DFT results

With DFT (r2SCAN), we obtain for Zr<sub>5</sub>Sn<sub>2</sub>C<sub>3</sub> (R-3m, no. 166) an average Bader volume per Zr atom of 13.6 Å^3, an average Bader volume per Sn atom of 29.0 Å^3 and an average Bader volume per C atom of 14.9 Å^3. Calculations on CdPaI<sub>2</sub>F<sub>6</sub> (Cmmm, no. 65) with r2SCAN+rVV10 yield an absorption cross section per unit volume of a small sphere in water from 400 to 700 nm of 30 μm²/μm³ and an absorption cross section per unit volume of a small sphere in water from 700 to 1350 nm of 1.1 μm²/μm³. With r2SCAN+rVV10, we obtain for PtF<sub>4</sub>(010) [Fdd2] grown on CaHCl(001) [P4/nmm] a shortest interatomic distance across the interface of 2.15 Å. With DFT (r2SCAN), we obtain for In<sub>4</sub>Al<sub>3</sub>Sb<sub>7</sub> (R3m, no. 160) (R3m order with 14% unlike pairs) a total energy minus that of the R3m configuration in which 29% of pairs are unlike of 0.733 meV/atom. Calculations on Fe<sub>5</sub>CoRh<sub>2</sub> (I4/mmm, no. 139) with DFT (r2SCAN) yield a stiffness coefficient c<sub>11</sub> of 366 GPa, a stiffness coefficient c<sub>12</sub> of 105 GPa, a stiffness coefficient c<sub>13</sub> of 152 GPa, a stiffness coefficient c<sub>33</sub> of 313 GPa, a stiffness coefficient c<sub>44</sub> of 131 GPa and a stiffness coefficient c<sub>66</sub> of 90.4 GPa. With DFT (r2SCAN), we obtain for La3Ag2Al (P-3m1) a ρλ figure of merit along the worst transport axis of 26.9 ×10⁻¹⁶ Ω m² and a transport spin polarization P<sub>t</sub> of -10 %. Calculations on fluorite CaF<sub>2</sub> (at 300 K) with DFT (r2SCAN) yield a median mean free path of heat carriers of 9.4 nm, a median speed of heat-carrying phonons of 3.6 km s⁻¹ and a median phonon lifetime (heat-carrying modes) of 2.2 ps. With PBEsol with the coupling to phonons, we obtain for PaTcGe (Pnma, no. 62) a linear specific heat coefficient of 8.26 mJ/(mol K²). Calculations on Tl<sub>2</sub>Ac<sub>2</sub>NpS<sub>6</sub> (C2/m, no. 12) with r2SCAN+rVV10 yield an energy offset ΔE to the next same-spin valence band of 0.05 eV. Calculations on the (102) face of ZnBeSi<sub>2</sub>N<sub>4</sub> (I-4, no. 82) (terminated by ZnBeSi<sub>2</sub>N<sub>3</sub> over N, from the bulk band edges) with hybrid DFT (HSE06) yield a surface electron affinity of 2.40 eV. Calculations on Ta<sub>2</sub>Ga<sub>2</sub>Al (C2/c, no. 15) with DFT (r2SCAN) yield a zz component of the Ta electric-field-gradient tensor in its principal axis system of 12.4 ×10²¹ V/m², an electric field gradient asymmetry η at the tantalum nucleus of 0.43, a magnitude of the Ta quadrupole coupling constant of 951 MHz, a highest ν<sub>NQR</sub>(Ta) of 200 MHz, a zz component of the Ga electric-field-gradient tensor in its principal axis system of 4.94 ×10²¹ V/m² and an electric field gradient asymmetry η at the gallium nucleus of 0.82. With DFT (r2SCAN), we obtain for Hf<sub>4</sub>CoRu<sub>3</sub> (Pmmm, no. 47) an on-site magnetic moment m_Co of 1.49 Bohr magnetons. With r2SCAN+U, we obtain for Fe<sub>3</sub>OF<sub>5</sub> (C2/m, no. 12) a mean onsite force constant of the iron atoms of 220 N/m, a mean onsite force constant of the oxygen atoms of 233 N/m and a mean onsite force constant of the fluorine atoms of 105 N/m. Calculations on n-type conduction in HfTi<sub>2</sub>Pt<sub>4</sub>Sb<sub>4</sub> (I-42m, no. 121) with r2SCAN+SOC (remark: The undoped crystal's own electrons and holes change the coefficient by 10 μV/K or more up to 10¹⁹ per cm³ at 900 K, and the second set's often at heavier doping and lower temperature too. Those values hang on the gap, and on giving electrons and holes the same relaxation time. HSE06 gives these bands a gap of 1.36 eV) yield a (PF/τ)_max (300 K, abs(S) ≥ 100 μV/K) of 8.3 ×10¹⁰ W/(m K² s). With r2SCAN+U, we obtain for CaMgCoF6 (P-31c) (at 300 K) a cutoff frequency for 50% of the phonon heat transport of 66 cm-1 and a cutoff frequency for 90% of the phonon heat transport of 199 cm-1. With r2SCAN+U, we obtain for K<sub>2</sub>Co(SeO<sub>4</sub>)<sub>2</sub>·2H<sub>2</sub>O (P-1, no. 2) (remark: without LO-TO splitting) a top zone-centre optical mode of 3566 cm-1. With DFT (r2SCAN), we obtain for EuPd2Ge (Pnma) a n(Eu 5d) per atom summed over filled states of 1.6, an occupied Eu 5d band center relative to the Fermi level of -2.97 eV, a n(Eu 4f) per atom summed over filled states of 6.8, an occupied Eu 4f band center relative to the Fermi level of -0.26 eV, a n(Pd 4d) per atom summed over filled states of 9.3 and an occupied Pd 4d band center relative to the Fermi level of -3.12 eV. Calculations on Au<sub>4</sub>In<sub>2</sub>BiSb (I4/mmm, no. 139) with DFT (r2SCAN) yield an Au–Sb nearest-neighbor distance of 2.82 Å, an Au–Bi nearest-neighbor distance of 2.87 Å and an Au–In nearest-neighbor distance of 2.87 Å. Calculations on positive charge carriers (holes) in V<sub>2</sub>MoO<sub>8</sub> (C2/m, no. 12) with r2SCAN+SOC (remark: The undoped crystal's own electrons and holes change the coefficient by 10 μV/K or more up to 10²⁰ per cm³ at 300 K, up to 10²¹ at 600 K and up to 10²¹ at 900 K, and the second set's often at heavier doping and lower temperature too. Those values, of which some even have their sign reversed, hang on the gap, and on giving electrons and holes the same relaxation time. r2SCAN usually makes a gap too narrow) yield a Seebeck coefficient at 900 K and a carrier concentration of 1e+18 cm⁻³ of -80 μV K⁻¹, a Seebeck coefficient at 900 K and a carrier concentration of 1e+19 cm⁻³ of -78 μV K⁻¹, a Seebeck coefficient at 900 K and a carrier concentration of 1e+20 cm⁻³ of -47 μV K⁻¹ and a Seebeck coefficient at 900 K and a carrier concentration of 1e+21 cm⁻³ of 175 μV K⁻¹. With DFT-PBEsol, we obtain for Hf<sub>2</sub>Ge (I4/mcm, no. 140) (-2% biaxial strain in the (001) plane) a computed bandgap of 0.00 eV. When unstrained Hf2Ge (I4/mcm) is measured, the band gap is 0 eV (metallic, no gap). With DFT (r2SCAN), we obtain for Si(110) contacted by ScRh an interfacial energy of 0.23 J/m². Calculations on the (10-1) face of BiAsTe<sub>3</sub> (P2<sub>1</sub>/m, no. 11) (terminated by 2 Te over As) with r2SCAN+rVV10 yield a change in distance of the outermost Te atoms from the slab midplane on relaxation of 0.03 Å. Calculations on CFN (I4mm, no. 107) with rVV10 yield a formation enthalpy of -0.12 eV/atom. With DFT-PBEsol, we obtain for YScAl<sub>4</sub>N<sub>6</sub> (Pm, no. 6) a hole effective mass (harmonic mean over directions) of 0.424 mₑ and an energy of mixing ΔE<sub>mix</sub> (reference states: YSc<sub>5</sub>N<sub>6</sub> and YAl<sub>5</sub>N<sub>6</sub>, both in space group P2/m) of 85.77 meV/atom.